RhAu4Zn5 [P4/mmm] by r2SCAN meta-GGA → plasma frequency 7.04 eV, root mean square (RMS) electron velocity on the Fermi surface 10.9 ×10⁵ m/s, ρ0 × λ 11.1 ×10⁻¹⁶ Ω m², lowest free-carrier plasma energy 6.22 eV, ωp,max 7.42 eV, resistivity × MFP along the best axis 10.0 ×10⁻¹⁶ Ω m²
BN [F-43m] by PBE0 → formation enthalpy -1.29 eV atom⁻¹ [experimental value: formation enthalpy = -266.1 kJ/mol (cubic (c-BN), 298 K)]
Mg2In [Immm] by r2SCAN meta-GGA → real dielectric function ε1(633 nm) -38, imaginary part of the dielectric function at 633 nm 27
Be2SnGeP4 [P2221] by Boltzmann equation in r2SCAN → Wigner coherence term as a fraction of the total lattice thermal conductivity at 300 K (r2SCAN, Boltzmann transport) 0.47 %, κL,max/κL,min at 300 K (r2SCAN, BTE) 1.18, worst-direction phonon thermal conductivity kph at 300 K (Boltzmann transport, r2SCAN) 31.85 W/mK, mean relative phonon linewidth at 300 K (BTE, r2SCAN) 0.25 %, r2SCAN direction-averaged lattice thermal conductivity κL at 300 K 35.4 W/mK
InGa2AlP4 [I-4] by r2SCAN meta-GGA (remark: without LO-TO splitting) → maximum zone-center phonon frequency (no LO-TO splitting) 424 cm⁻¹
Sc8P3S4 [C2/m], Se substituting for P (site 2 of 2), 1 in 6 by r2SCAN meta-GGA → electronic density of states near the Fermi level (within about 0.4 eV) 0.422 states/eV per atom
Cd2Hg2STe3 [Pmm2] by PET-OMAD-S (machine-learned potential) → Voigt–Reuss–Hill shear modulus 13.05 GPa, Young's modulus (Voigt–Reuss–Hill average) 35.61 GPa, νH 0.365, longitudinal sound speed in the polycrystalline material 3.006 km s⁻¹, transverse acoustic velocity vT in polycrystalline form 1.387 km s⁻¹, Debye temperature from elastic wave velocities 146.8 K
Ag2CrF5 [Immm] by r2SCAN+U and HSE06 → εs 6.8
Fe3Pd [P4/mmm] by r2SCAN meta-GGA → Fe 3d electron count per atom (filled states) 6.7, occupied Fe 3d band center relative to the Fermi level -2.97 eV, Pd 4d electron count per atom (filled states) 9.3, occupied Pd 4d band center relative to the Fermi level -3.84 eV
Mg14BiSb [P-6m2] by r2SCAN meta-GGA → bismuth 6s density of states at the Fermi energy per eV per bismuth atom 0.013, bismuth 6p density of states at the Fermi energy per eV per bismuth atom 0.27, antimony 5s density of states at the Fermi energy per eV per antimony atom 0.013, antimony 5p density of states at the Fermi energy per eV per antimony atom 0.22
Ba2Cu [I4/mmm], fixed Ba2Ag cell by DFT (PBEsol) (remark: without LO-TO splitting) → maximum zone-center phonon frequency (no LO-TO splitting) 95 cm⁻¹
RbAgAuBr6 [P1] by r2SCAN+rVV10 → hull distance 82 meV/atom, cohesive energy (E_coh) 2.45 eV atom⁻¹, density 4.83 g/cm³, ΔHf (incl. SOC) -0.591 eV atom⁻¹
Au4PbP10 [R3m] by r2SCAN meta-GGA → electron effective mass in the ab plane 0.23 m0, electron effective mass along c 0.31 m0
CaMg2Au8 [C2/m] by r2SCAN meta-GGA → real dielectric function ε1(633 nm) -17, imaginary part of the dielectric function at 633 nm 15
CeO2(110)/Rh(111) interface by r2SCAN+rVV10 with HSE06 band edges → electron Schottky barrier 1.04 eV
Ni3Sn4(201) [C2/m], ISPIN = 1 by r2SCAN meta-GGA → specific surface energy 1.05 J m-2
OsO2 (osmium dioxide) [P42/mnm] by HSE06+D3 (remark: in its own antiferromagnetic order) → net magnetic moment μ 0.00 Bohr magnetons per atom
CsAlO2 (cesium aluminate) [Fd-3m], (111) surface plane by r2SCAN meta-GGA → specific surface energy 0.96 J m-2
Mg2Mo3O8 [P63mc], Li_Mg defect, Wyck. 2b, frac. coords. 1/3 2/3 0 by HSE06 hybrid DFT (remark: further charges may be stable) → acceptor ionization energy (0/-) 0.95 eV, (0/-) acceptor level below the conduction band 2.04 eV
Ta2WOs(331) [Fm-3m] by r2SCAN meta-GGA → specific surface energy 3.52 J m-2
Fe2B7 [Pbam] by r2SCAN meta-GGA (remark: the magnetic order is undecided) → maximum local magnetic moment 1.25 Bohr magnetons, saturation magnetic polarisation Js 0.00 T, magnitude of the spin polarization at the Fermi level 0.00 %, magnetic energy difference ΔE = E_other − EFM (lowest-energy other order) -27 meV per magnetic atom
SrLuCuSe3 [Cmcm] by r2SCAN meta-GGA → mean atoms-in-molecules (AIM) charge on Sr 1.53 e, mean atoms-in-molecules (AIM) charge on Lu 1.91 e, mean atoms-in-molecules (AIM) charge on Cu 0.29 e, mean atoms-in-molecules (AIM) charge on Se -1.24 e
tetragonal CuAl2(211)/face-centered cubic Au(111) interface by r2SCAN+rVV10 → work per unit area to separate the interface into two free surfaces 2.61 J m-2, shortest nearest-neighbour distance across the interface 2.47 Å, ΔΦ (CuAl2 relative to Au) -1.02 eV
TbNiGa4 [Cmcm] by r2SCAN meta-GGA → mean Bader atomic volume of terbium 17.0 Å3, mean Bader atomic volume of nickel 14.5 Å3, mean Bader atomic volume of gallium 17.3 Å3
baddeleyite (zirconia), nearest-neighbor V_O–Ge_Zr pair by r2SCAN meta-GGA → (2+/0) transition level above the valence band 2.33 eV, acceptor ionization energy (0/-) 3.35 eV, (-/2-) double acceptor level above the valence band 3.86 eV
ScWO4(010) [Cmmm], 13.9 Å thin film by DFT (PBEsol) → calculated bandgap energy 0.00 eV
ZrGe2 (zirconium digermanide) [P6/mmm] by DFT (PBEsol) → V/N 18.6 A^3/atom [experimental value: ZrGe2 (Cmcm): volume = 17.78 Å³/atom (diffraction)]
Hf2WAu [P4/mmm] by HSE12s → softest optical mode frequency at q = 0 (negative if unstable) 88.67 cm⁻¹
Ca2Co2Ni15 [R-3m] by r2SCAN with spin–orbit coupling → orbital magnetic moment of cobalt with spins along c 0.077 Bohr magnetons, μ_orb of Co (spins ∥ a) 0.082 Bohr magnetons
NaTlO2 [R-3m], holes by HSE06 with spin–orbit coupling → Seebeck coefficient α for a doping density of 1e+18/cm³ at 300 K 669 uV/K, Seebeck coefficient α for a doping density of 1e+19/cm³ at 300 K 474 uV/K, Seebeck coefficient α for a doping density of 1e+20/cm³ at 300 K 296 uV/K, Seebeck coefficient α for a doping density of 1e+21/cm³ at 300 K 178 uV/K
Ca2ScPd2 [P4/mbm] by r2SCAN meta-GGA → absorptive part of the interband relative permittivity at 0.5 eV 63, absorptive part of the interband relative permittivity at 0.75 eV 37, absorptive part of the interband relative permittivity at 1 eV 41, absorptive part of the interband relative permittivity at 1.25 eV 26, absorptive part of the interband relative permittivity at 1.5 eV 18, absorptive part of the interband relative permittivity at 2 eV 12
La3AgSiS7 [P63], V_Ag defect by r2SCAN with HSE06 band edges → number of unpaired electrons in the +1 charge state 2, number of unpaired electrons in the 0 charge state 1, number of unpaired electrons in the -1 charge state 0.00